Sn2Pd3Au2 (C2/m, monoclinic) by SOGGA (remark: doubtful: it includes the strain energy of another functional's geometry) -> heat of formation -0.38 eV per atom
TiCu3 (Fm-3m, cubic) by RPA@r2SCAN -> heat of formation -0.05 eV per atom
Cd4Mg2Se5S (P1, triclinic) by r2SCAN -> heat of formation -1.01 eV per atom
Sn2LaKO6 (Imm2, orthorhombic) by BEEF-vdW -> heat of formation -2.15 eV per atom
calcium azide (Ca(N3)2) (Fddd, orthorhombic) by r2SCAN -> heat of formation -0.20 eV per atom; vs experimental value: formation enthalpy = 0.06833 eV/atom (thermochemical measurement)
LaHg2Cd (Fm-3m) by PBEsol -> heat of formation -0.53 eV per atom
TaZrHfSe6 (Cm, monoclinic) by rVV10 -> heat of formation -1.08 eV per atom
WSnCoO6 (P-1, triclinic) by r2SCAN+U+rVV10 -> heat of formation -1.96 eV per atom
PbAg2K3F9 (P-3m1, trigonal) by r2SCAN -> heat of formation -2.23 eV per atom
BaAg2Ga3 (Cmcm) by r2SCAN -> heat of formation -0.30 eV per atom
TiSnPtSe6 (P3m1) by r2SCAN (remark: doubtful: it includes the strain energy of another functional's geometry) -> heat of formation -0.70 eV per atom
V3TiSrO10 (P-1, triclinic) by r2SCAN+U -> heat of formation -2.75 eV per atom